Calculated properties

HSE06 gives cubic NiHfF6 (Fm-3m) a formation energy of -3.42 eV/atom.

r2SCANh predicts that Sr2Sn3O8 (P63mc) has a formation energy of -2.21 eV/atom.

r2SCAN predicts that rhombohedral Mg2NBr (R3m) has a formation energy of -1.16 eV/atom.

r2SCAN gives orthorhombic TaAl2 (Pnma) a formation energy of -0.32 eV/atom.

r2SCAN gives LuIn(BO3)2 (R-3) a formation energy of -2.80 eV/atom.

PBE0 gives kagome Fe3Sn2 (R-3m) a formation energy of 0.00 eV/atom.

r2SCAN gives monoclinic K3Ca2BiO6 (C2/m) a formation energy of -2.08 eV/atom.

Experiment gives As2S3 (P21/c) a formation enthalpy of -22.156 kcal/mol (orpiment, 298 K). PBEsol gives orpiment (arsenic trisulfide) a formation energy of -0.14 eV/atom.

r2SCAN+D3(BJ)+SOC gives orthorhombic Ca2Al3 (Fdd2) a formation energy of -0.27 eV/atom.

r2SCAN gives orthorhombic ZrW2C2 (Immm) a formation energy of -0.36 eV/atom.

r2SCAN gives tetragonal Pt2CdAl (P4/mmm) a formation energy of -0.81 eV/atom.

r2SCAN predicts that tetragonal KCuMoS4 (I-4) has a formation energy of -0.84 eV/atom.

r2SCAN+rVV10 gives monoclinic K4Ba2GeP4 (Cc) a formation energy of -0.77 eV/atom.

r2SCAN+rVV10 predicts that AgSbTe (Pnma) has a formation energy of -0.01 eV/atom.

When Tl6SI4 (P4/mnc) is measured, the formation enthalpy is -595 kJ/mol (at 298 K, by electromotive force measurements). r2SCAN+D3 gives tetragonal Tl6SI4 (P4/mnc) a formation energy of -0.67 eV/atom.

rev-vdW-DF2 gives orthorhombic Cu2PbTe3 (Imm2) a formation energy of -0.03 eV/atom.